| Formula | Symmetry | Case | Functional | Remark | Result | observed |
|---|---|---|---|---|---|---|
| monoclinic Fe2CdBr8 | C2/m | - | HSE | - | maximum magnitude of the atomic-sphere moment μ(Fe) 3.90 Bohr magnetons; maximum magnitude of the atomic-sphere moment μ(Br) 0.18 Bohr magnetons | - |
| orthorhombic CrYO3 | - | uniaxial strain ∥ [100]: +0.8% | vdW-DF | not the ground state | hole conductivity effective mass (directional harmonic mean) 2.495 m0; largest on-site spin moment 2.741 Bohr magnetons | CrYO3 (Pnma): ordered moment 2.45 μB (for Cr, at 12 K, by neutron diffraction, on a powder) |
| monoclinic Ti4SiSn | C2/m | - | HSE12s | - | average DOS within approximately ±0.2 eV of the Fermi level 0.667 states/eV per atom | - |
| trigonal RhFeF6 | P-31c | - | r²SCAN+U | - | iron site moment 4.06 Bohr magnetons; rhodium site moment 0.08 Bohr magnetons; fluorine site moment 0.08 Bohr magnetons | - |
| RbAcTe2 | Fm-3m | - | r²SCAN+rVV10 | - | ρ_calc 6.71 g/cm³; E_compound − E_competing phases 199 meV/atom; energy of cohesion 3.98 eV per atom | - |
| orthorhombic Al3Nb12Ti | Pmmm | - | r²SCAN | - | modulus of rigidity (G) 52.2 GPa; Young's modulus 142 GPa; Poisson's ratio ν 0.36; ρ_calc 7.36 g/cm³; bulk modulus −V(∂P/∂V) 166 GPa; universal anisotropy index A^U 0.36 | - |
| tetragonal AuKH3 | I4/mmm | - | PET-OMat-S (machine-learned potential) | - | G_H 9.31 GPa; polycrystalline Young's modulus (Hill) 22.83 GPa; elastic stiffness coefficient c11 24.81 GPa; elastic stiffness coefficient c12 7.44 GPa; elastic stiffness coefficient c13 7.59 GPa; elastic stiffness coefficient c33 30.73 GPa | - |
| triclinic PbBa | P-1 | - | GGA-PBEsol | doubtful: it relaxed to a cell whose proportions differ from the given one's by over 8% | volume per atom 36.4 Å^3/atom | - |